Q: What does DFT (PBEsol) give for NbP2 (C2/m) (+1% biaxial strain in the (001) plane)?
A: The lowest optical phonon at the zone centre (negative if imaginary) is 160.2 cm⁻¹.

Q: What does MS2 give for Ga4Se3STe2 (Cm, monoclinic) (remark: doubtful: it includes the strain energy of another functional's geometry)?
A: The energy of formation is -0.54 eV/atom.

Q: What does r²SCAN+rVV10 give for Cs2Cu2HfSe4 (C222, orthorhombic)?
A: The field gradient Vzz (Cs) is -5.48 ×10²¹ V/m², the field gradient's asymmetry (Cs) is 0.03, the quadrupole coupling size (Cs) is 0.455 MHz, the highest NQR line (Cs) is 0.097 MHz, the field gradient Vzz (Hf) is 9.33 ×10²¹ V/m² and the field gradient's asymmetry (Hf) is 0.05.

Task: estimate the HSEsol result for Ba2AgO2Cl (R-3m).
Answer: computed smallest direct gap 3.982 eV

Task: estimate the hybrid DFT (HSE06) result for MgSiP2 (010) (Pna2_1, orthorhombic) (outermost layer P, subsurface MgSi, from the bulk band edges).
Answer: surface electron affinity 3.38 eV

Q: What does DFT (r2SCAN) give for KGdCuO3 (C2/m, monoclinic)?
A: The energy above hull is 0.0 meV/atom, the cohesive energy is 5.11 eV/atom and the density is 5.93 g/cm³.

Q: What does r²SCAN+rVV10 with HSE06 band edges give for a missing S atom in Cd4SeS3 (R3m, rhombohedral) (3a site at x = 0, y = 0, z = 0.56, growth conditions giving the lowest defect formation energy) (remark: further charges may be stable)?
A: The formation energy with Fermi level at valence band top (charge +2) is -0.33 eV and the formation energy with Fermi level at valence band top (charge 0) is 1.36 eV.

Task: estimate the DFT (r2SCAN) result for Ca2YPt2 (P4/mbm, tetragonal).
Answer: plasma frequency 2.85 eV, rms Fermi velocity 3.17 ×10⁵ m/s, resistivity times mean free path 21.0 ×10⁻¹⁶ Ω m², lowest plasma frequency 2.51 eV, highest plasma frequency 3.43 eV and resistivity times mean free path along best axis 15.3 ×10⁻¹⁶ Ω m²

Q: What does r²SCAN+rVV10 give for Tl2MnSnTe4 (I-42m) (at 300 K)?
A: The frequency below which heat is carried in 100 nm grains (50%) is 34 cm-1 and the frequency below which heat is carried in 100 nm grains (90%) is 174 cm-1.

Task: estimate the DFT (r2SCAN) result for Hf2ZrNi4Bi4 (I-42m, tetragonal) (at T = 300 K).
Answer: lattice thermal conductivity within one 100 nm grain (a) 3.9 W/(m K), lattice thermal conductivity within one 100 nm grain (b) 3.9 W/(m K) and lattice thermal conductivity within one 100 nm grain (c) 3.6 W/(m K)

Task: estimate the DFT (r2SCAN) result for NaNiH3 (Pm-3m, cubic).
Answer: largest spin moment within a sphere 0.84 μB

Measurements on unstrained NiWO4 (P2/c) find a volume of 10.65 Å³/atom (diffraction).
Q: What does hybrid DFT (HSE06) give for wolframite-type NiWO4 ((010) in-plane biaxial strain of +1.5%) (remark: not the ground state)?
A: The volume is 10.9 Å³/atom.

Q: What does r²SCAN+rVV10 give for C14H10CuO4 (P21/c)?
A: The mean Bader charge (Cu) is 1.20 e, the mean Bader charge (H) is 0.07 e, the mean Bader charge (C) is 0.20 e and the mean Bader charge (O) is -1.17 e.

Task: estimate the DFT (r2SCAN) result for Ni3IrZn4 (Pmmm, orthorhombic).
Answer: bulk modulus 185 GPa

Task: estimate the DFT (r2SCAN) result for Yb4Ni2C5 (Pmm2) (remark: the magnetic order is undecided).
Answer: largest atomic moment 0.57 μB, magnetisation 0.09 T, size of the spin polarisation at Fermi level 45 % and lead of parallel spins over the best other order -14 meV per magnetic atom

Task: estimate the r²SCAN+U+rVV10 result for TiBr2Cl (Amm2).
Answer: distance to the next valence band of its spin 0.00 eV